Simulation summary

compound; space group; case; functional; computed band gap [eV]; observed
hexagonal KCuH3; No. 194; -; GGA-PBEsol; 0.0; -
monoclinic HgCd2S3; No. 9; -; HSE; 1.5; -
monoclinic Mg2SbN3; No. 15; -; SOGGA; 1.3; -
orthorhombic MgBe2O3; No. 60; -; HSE; 7.0; -
rhombohedral NaLu2F7; No. 166; -; HSE; 9.0; -
cubic Ba2UCdO6; No. 225; -; CAM-B3LYP; 7.1; -
rhombohedral LaZnPO; No. 166; -4.5% uniaxial strain along [11-20]; HSE; 1.7; "unstrained LaZnPO (phase not stated): optical gap 1.7 eV (direct allowed; weak absorption tail below 3 eV, assigned with bulk data and calculations, optical absorption)"
orthorhombic CaAuP; No. 62; -; HSE; 1.2; -
orthorhombic AgNiPtO4; No. 74; -; HSE; 0.4; -
tetragonal SnHgSe2; No. 123; -; DFT-LDA; 0.0; -
cubic Rb2PbNiF6; No. 225; -; HSE; 5.5; -
tetragonal Hf4ZnGa; No. 97; -; r²SCAN; 0.0; -
tetragonal Ti2IrPt; No. 123; -; r²SCAN; 0.0; -
monoclinic ordered Ga0.25Al0.75N; No. 8; -; r²SCAN; 4.1; Ga0.25Al0.75N (alloy, P63mc): band gap 5.2 eV (film, doped, 295 K, photoluminescence)
orthorhombic Sn(PO4)F; No. 62; -; HSE; 5.0; -
NaAlW2O8; P-3m1; on the lattice of InAlW2O8; HSE; 6.1; -